Calculated properties

orthorhombic ScGe2 (space group Cmcm, orthorhombic) by DFT-PBEsol => average volume per atom 18 A^3/atom
B2 CeAl by DFT-r2SCAN => net magnetic moment μ 0.0 μ_B/atom [experiment: CeAl (Cmcm): saturation moment per atom = 0.8 μB (in a saturating field, 2 K, magnetisation at 140 kOe)]
orthorhombic K2MnO2 (space group Immm, orthorhombic) by DFT-r2SCAN => largest atomic magnetic moment 2.61 Bohr magnetons, saturation magnetisation μ_0M_s 0.00 T, energy gain of the FM state over the most stable alternative spin configuration -39.7 meV per magnetic atom
ZnO (space group F-43m) by PET-OMAD-S (machine-learned potential) => κl,avg (300 K) 52.92 W/m-K, directionally averaged lattice thermal conductivity at 300 K without isotope scattering 58.70 W/m-K [experiment: ZnO (P63mc): thermal conductivity = 0.6 W/(cm K)]